Calculated properties

With r2SCAN+rVV10 with HSE06 band edges, we obtain for the V(B) defect in B12 I12 Na2 (P-1) (site 2i at 0.31 0.52 0.04) an E(1+/0) - E_VBM of 0.60 eV, an E_CBM - E(1+/0) of 2.11 eV, an E(0/1−) - E_VBM of 1.34 eV and an E_CBM - E(0/1−) of 1.36 eV. Calculations on Al7 Ni3 Pt2 Rh2 (P4/mmm) with r2SCAN+rVV10 yield an average DOS within approximately ±0.4 eV of the Fermi level of 0.352 states/eV per atom. With r2SCAN+U, we obtain for Fe1 O3 Rb3 (C2/m) a distance to the convex hull of 0.0 meV/atom and a theoretical density of 4.23 g/cm^3. With r²SCAN, we obtain for Co2 Pd1 V1 (R-3m) a worst-axis ρ_0λ of 21.4 ×10⁻¹⁶ Ω m² and a current spin polarization of -4 %. Calculations on C2 Cd1 Hf1 Ti2 (P6_3/mmc) (plane: (0 0 1), along: 1 0 0) with r²SCAN yield an ideal strength τ_max for (001)[100] shear of 2.8 GPa and a critical shear strain γ_c at peak stress of 6 %. With HSE06, we obtain for Co2 Lu2 Mg3 Y2 (C2/m) (C2/m order with 75% unlike pairs) (remark: doubtful: it includes the strain energy of another functional's geometry) a total-energy difference E − E(ordered P2/m) of -4.772 meV/atom. With r²SCAN, we obtain for the ZrO2–crystalline OsPt interface, interfacial oxygen 7 nm⁻² (remark: a learned potential made the glass) a metal work function after separation from the dielectric of 6.505 eV. With r2SCAN+U, we obtain for double perovskite Ca2NiWO6 a theoretical density of 6.05 g/cm^3 and an energy above the convex hull of competing phases of -3 meV/atom. Calculations on Al1 Na1 Po2 (I4/mcm) with HSE06 yield a calculated smallest direct band-gap energy E_g,dir of 1.47 eV, a calculated E_g^SOC of 0.86 eV and a calculated spin-orbit-corrected direct band-gap energy of 0.86 eV. With HSE06, we obtain for Ba1 Mg30 Ni1 O32 (P4/mmm) a largest sphere-integrated Ni moment magnitude of 1.65 μB. Calculations on ThSiO4 (I41/amd) with AFQMC on the volume (with the RPA's size correction) yield a volume from auxiliary-field quantum Monte Carlo of 13.52 Å^3/atom, an AFQMC volume correction of 0.3 % and an auxiliary-field QMC bulk modulus B of 178 GPa. As measured, ThSiO4 (I41/amd) has a volume of 13.39 Å³/atom (diffraction). Calculations on a self-trapped electron in Hf3TiO8 (I-42m) with r²SCAN yield a self-trapping energy of 0.86 eV, an E_c − E_t of 1.83 eV, a lattice deformation energy of 0.97 eV and a hopping activation energy E_a of 0.39 eV. Calculations on gamma-CuBr with WC yield a calculated minimum direct band gap of 0.285 eV. Experiment gives CuBr (F-43m) a band gap of 2.94 eV (cubic, 300 K, direct). Calculations on the 121Sb Mössbauer spectrum of CoSbF5 (C2/c) with r²SCAN yield an antimony isomer shift referenced to InSb of -7.54 mm/s, a Mössbauer quadrupole coupling of antimony of 13.70 mm/s, an EFG tensor eigenvalue V_zz for Sb of -31.3 ×10²¹ V/m² and a η of the EFG at Sb of 0.38. Calculations on Y2CoGa (Amm2) with r²SCAN yield a shear modulus μ of 21.6 GPa, a modulus of elasticity of 58.1 GPa, a Poisson's ratio of 0.35, a theoretical density of 5.71 g/cm^3, a bulk modulus (K) of 62.4 GPa and an A_U of 2.5. With r²SCAN, we obtain for a (1 1 0)-oriented Cr1 Cu1 S4 Zr1 surface (Imma) (outermost layer a half-occupied layer of Cu, subsurface S) a surface formation energy of 0.64 J/m^2.